Calculated properties

TiTaB$_4$ (space group Immm, no. 71) by PBEsol, fully quasi-harmonic -> mean linear thermal expansion coefficient at 300 K (full QHA, PBEsol) 5.1 10⁻⁶/K
SbBO$_3$ (space group P2$_1$, no. 4) by rev-vdW-DF2 -> V/N 14.1 Å³/atom
Ba$_2$CaPuO$_6$ (space group P2$_1$/c, no. 14) by r²SCAN -> heat of formation -3.12 eV per atom; vs experiment: Ba2CaPuO6 (phase not stated): formation enthalpy -3067.5 kJ/mol (single crystal, 298.15 K)
AgLaO$_2$ (space group R$\bar{3}$m, no. 166) by PBEsol, at 300 K with vibrations -> finite-temperature volume V at 300 K (DFT-PBEsol, vibrations included) 19.03 Å³/atom
magnesium ferrite (MgFe$_2$O$_4$) (space group Fd$\bar{3}$m, no. 227) by HSE06 (remark: not the ground state) -> largest single-site spin moment (m$_{max}$) 4.224 μB; vs experiment: ordered moment 3.89 μB (spinel, for Fe, Fe3+ on tetrahedral A site, 14 mol% Mg on A sites, neutron diffraction)
ZrNbZn$_4$ (space group F$\bar{4}$3m, no. 216) by r²SCAN -> V/N 15.7 Å³/atom
copper(I) chloride (CuCl) (space group P$\bar{3}$m1, no. 164) by HSE06 -> computed minimum direct band gap 2.79 eV; vs experiment: CuCl (F-43m): band gap 3.4 eV
MgNb$_4$Sn$_2$Ge (space group I4/mcm, no. 140) by r²SCAN -> heat of formation -0.25 eV per atom
U$_4$Ge$_2$C$_3$ (space group P4/mmm, no. 123) by PBE -> heat of formation -0.12 eV per atom
ScAs (space group Fm-3m), on the lattice of ScS by PET-OMAD-S (machine-learned potential) -> bulk modulus B$_0$ 158 GPa
Cs$_4$BeAs$_2$ (space group R$\bar{3}$m, no. 166) by r²SCAN -> total magnetic moment per atom 0.00 μB/atom
RbCuFeF$_7$ (space group P2$_1$, no. 4) by r2SCAN+U -> total magnetic moment per atom 0.30 μB/atom